r2SCAN+rVV10 gives P-43m Cu3TaS4(110) on Fd-3m La2Zr2O7(110) a minimum atom–atom distance between film and substrate of 1.91 Å.

SevenNet-0 (machine-learned potential) predicts that LuInO2F2 [Pc] has a Debye temperature from elastic constants of 349.6 K.

r2SCAN predicts that a Ni3ZnB2(001) slab [C2/m] (Zn termination above Ni) has a surface energy per unit area of 1.89 J m⁻².

r2SCAN + SOC gives conduction electrons in C6H6AgClN4O4 [P-1] a thermopower at room temperature for a doping level of 1e+18 cm⁻³ of -684 μV K⁻¹, a thermopower at room temperature for a doping level of 1e+19 cm⁻³ of -485 μV K⁻¹, a thermopower at room temperature for a doping level of 1e+20 cm⁻³ of -288 μV K⁻¹ and a thermopower at room temperature for a doping level of 1e+21 cm⁻³ of -98 μV K⁻¹.

r2SCAN predicts that C14 ScFe2 [P63/mmc] has a modulus of rigidity of 54.4 GPa, a Young's modulus of 141 GPa, a Poisson ratio (ν) of 0.29, a crystallographic density Dx of 5.93 g/cc, a bulk modulus of 112 GPa and an A^U of 0.20.

r2SCAN predicts that Ru5Rh [Cm] (remark: metallic, and in good metals electrons carry most of the heat) has a B/G of 1.73, a vl of 6.85 km s⁻¹, a S-wave velocity VS of 3.91 km s⁻¹, a mean sound velocity vm of 4.35 km s⁻¹, a θ_Debye of 543 K and an amorphous limit of the lattice thermal conductivity of 1.4 W/m-K.

HSE06+D3(BJ) gives In2Ga2Se3Te [Cm] (+2% (100) biaxial strain, out-of-plane dimension fixed) a calculated bandgap of 0.85 eV.

HSE06 predicts that Fe2PtCoNi4 [P4/mmm] (remark: doubtful: it includes the strain energy of another functional's geometry) has a formation energy of -0.28 eV/atom.

r2SCAN gives HfZrTiIr [Imm2] a second-order elastic constant C44 of 73.3 GPa, a second-order elastic constant C55 of 67.0 GPa and a second-order elastic constant C66 of 73.3 GPa.

HSE06 + SOC predicts that AgCuHgSiSe4 [I-4] has a conductivity-to-relaxation-time ratio (undoped, a direction, 600 K) of 0.0018 ×10¹⁸ per Ω m s, a conductivity-to-relaxation-time ratio (undoped, a direction, 900 K) of 0.050 ×10¹⁸ per Ω m s, an intrinsic σ/τ along c at 600 K of 0.0015 ×10¹⁸ per Ω m s and an intrinsic σ/τ along c at 900 K of 0.040 ×10¹⁸ per Ω m s.

r2SCAN with HSE06's shift gives amorphous Ge0.52Zr0.25La0.23Ox (remark: a learned potential made the glass) a calculated Tauc optical gap of 5.138 eV and an index of refraction (n) for 633 nm light of 1.921.

r2SCAN with HSE06 band edges predicts that a film of NiGa on InP (110) (remark: this method failed a lab check: a barrier's change between two contacts on one III–V crystal; this method failed a lab check: a barrier's change between two nitrides or other such compounds on Si or Ge) has a Schottky barrier Φn of 0.331 eV and a Schottky barrier Φp of 1.00 eV.

HSE06 gives O_F in BaAuSF [Cmme] an acceptor ionization energy (0/-1) of 0.05 eV and a transition level ε(0/-1) measured down from the CBM of 2.31 eV.

r2SCAN+rVV10 predicts that GeNTe [Cm] has a calculated minimum vertical band gap in the presence of SOC of 1.76 eV.

DD-r2SCANH predicts that high-temperature cubic KClO4 has a calculated bandgap of 10.43 eV. Measurements on KClO4 (Pnma) find a band gap of 6.0 eV (approximate value).

r2SCAN+rVV10 gives Na3Tl3SrI8 [R-3m] an energy above the convex hull of 23 meV atom⁻¹, a cohesive energy (E_coh) of 2.85 eV/atom, a crystallographic density Dx of 4.98 g/cc and a DFT+SOC formation energy of -1.204 eV/atom.

r2SCAN+rVV10 predicts that Na3LaNp2Se6 [C2/m] has a magnetic moment per atom of 0.67 Bohr magnetons per atom.

r2SCAN predicts that TlKCdO2 [I4mm] has a directionally averaged hole effective mass (harmonic mean) of 0.599 m_e.

HSE06 predicts that Sr2MgMoO6 [C2/m] has a calculated smallest direct gap of 3.55 eV and a bandgap calculated with spin–orbit coupling (SOC) of 3.54 eV. As measured, Sr2MgMoO6 (I4/m) has a band gap of 2.7 eV (powder, diffuse reflectance).

r2SCAN predicts that a C_O-Zr_In pair in cubic In2O3 (remark: C_O–Zr_In(+7) may not be converged; C_O(+6) may not be converged) has an E_bind for C_O^{+6} + Zr_In^{+1} ⇌ (C_O-Zr_In)^{+7} (positive = bound) of -2.29 eV.

r2SCAN gives YScNb2Ge2 [P4mm] an occupation n_4s per Ge atom of 1.3, a normalized first moment of the occupied Ge 4s projected density of states about EF of -8.85 eV, an occupation n_4p per Ge atom of 3.2 and a normalized first moment of the occupied Ge 4p projected density of states about EF of -2.66 eV.

HSE06 gives Cs2Sn2SeS2 [C2/m] a calculated bandgap of 0.94 eV.

r2SCAN+rVV10 gives Sn5Se7 [C2/m] (remark: may be too low, without LO-TO splitting) a frequency of the highest phonon mode of 203 1/cm.

r2SCAN predicts that BaLaIn2Sn2 [P-3m1] has an electronic density of states N(EF) with SO coupling of 0.38 per eV per atom.